DFT results

r²SCAN run on Na2CdSn (P63/mmc) finished: cell volume per atom = 27.2 Å³ per atom [experiment: volume 27.25 Å³/atom (diffraction)]
r2SCAN+U run on CoAl3O6 (R3) finished: cell volume per atom = 8.5 Å³ per atom
GGA-PBEsol run on wurtzite MgSe (P63mc) (remark: without LO-TO splitting) finished: top zone-centre optical mode = 288 1/cm
r2SCAN+D3(BJ) run on 1T-titanium diselenide, freestanding sheet, 3L finished: energy of cleavage = 0.43 J/m²
HSE run on Li2PbSnS4 (I-42m) finished: computed smallest direct band-gap energy Eg,dir = 2.94 eV
GGA-PBEsol run on Ga2O3 (R-3) finished: ρ_calc = 6.104 g/cm^3, mean distance to the closest neighbouring atom = 1.918 Å, lattice constant a = 5.040 Å, lattice parameter c = 13.91 Å, shortest interatomic distance involving Ga = 1.899 Å [experiment: Ga2O3 (α, corundum, R-3c): density 6.4666 g/cm³]
GGA-PBE run on Cs3CuF6 (Fm-3m) finished: ρ_calc = 4.43 g/cm^3, E_coh = 3.54 eV atom⁻¹
r2SCAN+rVV10 run on Cs6PtS2 (Pnma) finished: enthalpy of formation = -0.89 eV atom⁻¹
r²SCAN run on TiMnSb (F-43m) finished: highest magnetic moment on any atom = 3.13 μB, net magnetization = 0.35 T, unsigned degree of spin polarisation at EF = 18 %
PET-MAD-S 1.6+D3(BJ) (machine-learned potential) run on MgHgS2 (P-4m2), -3% uniaxial strain along [001] finished: cell volume per atom = 23.8 Å³ per atom
PBE+D3(BJ) run on MoVS2Se2 (P3m1), under biaxial strain of -1.2% in the (0001) plane finished: maximum local spin moment = 0.708 μB, E_strained − E_unstrained = 3.879 meV/atom, avg. in-plane stress (+ = tension) = -2.822 GPa
anisotropic Eliashberg theory in PBEsol run on Y2PI2 (R-3m) finished: anisotropic Eliashberg Tc = 0.0 K
GGA-PBEsol run on L11 PtCu (R-3m), at p = 20 GPa finished: lattice constant a = 2.644 Å, lattice parameter c = 12.35 Å, ρ_calc = 17.23 g/cm^3, mean distance to the closest neighbouring atom = 2.563 Å, shortest bond length from Pt to its first coordination sphere = 2.563 Å, longest Pt bond length in the first coordination shell = 2.644 Å [experiment: PtCu (L1_1 (rhombohedral, ordered), R-3m) at ambient pressure: a = 2.7, c = 12.9 Å; PtCu (rhombohedral mineral, R-3m) at ambient pressure: density 15.63 g/cm³ (calculated from X-ray cell)]
r2SCAN+D4 run on silicon dichloride (Cmcm) finished: ρ_calc = 1.73 g/cm^3
r²SCAN run on MnFeCoIr (F-43m) finished: ρ_calc = 11.67 g/cm^3, signed distance to the hull of all other phases (positive above) = 94 meV/atom, E_coh = 5.19 eV atom⁻¹, density of states at the Fermi level = 0.33 per eV per atom
r²SCAN run on LiBSe2 (I-42d) finished: shear modulus G = 32 GPa, E = 81 GPa